DFT results

crystal	symmetry	case	functional	remark	result	experiment
InP	-	Ge migration by the vacancy mechanism, zinc-blende, on In's site, paired with a vacancy of In, charge -2	HSE	this method missed its lab check	ΔEm for three-dimensional migration 2.78 eV	-
yttrium hafnium oxide Y2HfO5	Cmcm, no. 63	-	r²SCAN	-	elastic constant C44 65.3 GPa; elastic constant C55 68.7 GPa; elastic constant C66 15.9 GPa	-
Ge5 Hg6 In2 Sn3 Sr4	Fmm2, no. 42	-	HSE	-	computed Eg 0.0 eV	-
Na3LiH4Se4	P1	-	r2SCAN+D3(BJ)	doubtful	hole eff. mass (directional harmonic avg.) 1.181 mₑ	-
Ag6 O8 S1 Si1	I41/amd, no. 141	-	HSE	-	computed Eg 0.9 eV	-
gamma′-Ni3Al	Pm-3m	-	r2SCAN0	-	spin moment at the Ni site 0.62 Bohr magnetons	ordered moment 0.075 μB (cubic Cu3Au type (L1_2), for Ni, magnetisation)
Pd-Cu compound Pd2Cu	I4/mmm, no. 139	Fe at the Cu position (FeCu), substituted fraction x = 1/9	PET-OMat-S (machine-learned potential)	-	substitution energy E_sub -0.3 eV	-
calcium indium fluoride CaIn2F8	C2/m, no. 12	electrons as charge carriers	HSE06 with spin–orbit coupling	-	S (600 K, doping 1e+18 cm⁻³) -512 uV/K; S (600 K, doping 1e+19 cm⁻³) -316 uV/K; S (600 K, doping 1e+20 cm⁻³) -138 uV/K	-
Sb2 Sc1 Se6 Tl3	C2/m, no. 12	-	r2SCAN+rVV10	-	mean Tl Bader volume 29.9 Å³; mean Sc Bader volume 11.2 Å³; mean Sb Bader volume 21.9 Å³; mean Se Bader volume 30.7 Å³	-
chromium iron arsenide CrFe3As4	Pm, no. 6	-	r²SCAN	-	net magnetization 0.0 μB per atom	-
Ge2 N3 Na1	Cmc21, no. 36	-	r²SCAN	-	√⟨u²⟩ per Cartesian component for Na at 298 K 0.099 Å; √⟨u²⟩ per Cartesian component for Ge at 298 K 0.056 Å; √⟨u²⟩ per Cartesian component for N at 298 K 0.074 Å	-
cubic HfO2(110) deposited on rhombohedral LiCoO2(0001)	-	-	r2SCAN+rVV10 with HSE06 band edges	-	valence band step from the substrate to the film -0.36 eV; conduction band step from the substrate to the film 0.81 eV	-
TiIr4Al3	I4/mmm	-	r²SCAN	-	bulk modulus 249 GPa	-
magnesium cadmium oxide Mg2CdO3	Cc, no. 9	(010) face, 10.1 Å slab	HISS	doubtful: it includes the strain energy of another functional's geometry	surface energy 1.2 J m-2	-
barium strontium rhodium germanide BaSrRhGe	R3m, no. 160	-	GGA-PBEsol	-	lowest zone-centre optic mode frequency (negative when imaginary) 58.81 cm^-1; ab-plane electron-phonon resistivity at 300 K 68.28 μΩ-cm; phonon-limited electrical resistivity ρc at 300 K 651.0 μΩ-cm; λe-ph 0.688; electron mean free path (EMFP) at 300 K 2.048 nm	-
Zr2Ir3Ni3	Pmmm	-	HISS	-	density of electronic states g(E) within roughly 0.4 eV on either side of the Fermi level 0.496 states/eV per atom	-